## ordered Hg0.5Zn0.5Se (R3m, No. 160)
PET-OMAD-S (machine-learned potential) results
volume: 25 Å³ per atom

## Ca3Pt4In4 (I-43m, No. 217)
r2SCAN meta-GGA results
volume: 24 Å³ per atom

## Lu4MnNi3Si4 (P2_1/m, No. 11)
DFT-LDA results
volume: 15 Å³ per atom

## MgCdGeSe4 (Pnma, No. 62)
r2SCAN meta-GGA results
volume: 25 Å³ per atom

## LuHfAs2 (P-4m2, No. 115)
r2SCAN meta-GGA results
volume: 29 Å³ per atom

## AlB2-type YB2 (P6/mmm)
BLYP results
volume: 12 Å³ per atom
lab value: volume = 11.98 Å³/atom (diffraction)

## blue gold (AuIn2)
PBE+D3 results
volume: 24 Å³ per atom
lab value: volume = 22.91 Å³/atom (diffraction)

## NaLaHgF6 (P3)
r2SCAN+rVV10 results
volume: 13 Å³ per atom